DFT results

With hybrid DFT (HSE06), we obtain for Cs2ReClF6 (space group C2/m) a calculated direct gap E<sub>g</sub>^dir of 1.79 eV. With hybrid DFT (HSE06), we obtain for rhombohedral Fr<sub>2</sub>LiMn<sub>3</sub>F<sub>12</sub> (space group R-3) a calculated direct gap E<sub>g</sub>^dir of 3.70 eV and a calculated E<sub>g</sub> (with SOC) of 3.62 eV. Calculations on monoclinic RbFe<sub>3</sub>P<sub>3</sub>O<sub>8</sub>F<sub>6</sub> (space group C2/c) with r2SCAN+U yield a calculated direct gap E<sub>g</sub>^dir of 3.21 eV. Calculations on ilmenite ZnSnO<sub>3</sub> with hybrid DFT (HSE06) yield a calculated direct gap E<sub>g</sub>^dir of 3.44 eV. Experiment gives it an optical gap of 3.7 eV (at an unstated temperature, by optical absorption). With hybrid DFT (HSE06), we obtain for monoclinic C<sub>4</sub>H<sub>16</sub>In<sub>2</sub>N<sub>2</sub>S<sub>7</sub>Sb<sub>2</sub> (space group C2/c) a calculated direct gap E<sub>g</sub>^dir of 3.73 eV, a calculated E<sub>g</sub> (with SOC) of 3.62 eV and a calculated spin-orbit-corrected direct band-gap energy of 3.69 eV. Calculations on AgCuVO4 (space group I-4) with hybrid DFT (HSE06) yield a calculated direct gap E<sub>g</sub>^dir of 2.61 eV. With DFT (r2SCAN), we obtain for orthorhombic Sr<sub>2</sub>Ga<sub>2</sub>Te<sub>5</sub> (space group Pbca) a calculated direct gap E<sub>g</sub>^dir of 1.35 eV. Calculations on double perovskite La<sub>2</sub>ZnMnO<sub>6</sub> with hybrid DFT (HSE06) yield a calculated direct gap E<sub>g</sub>^dir of 3.56 eV.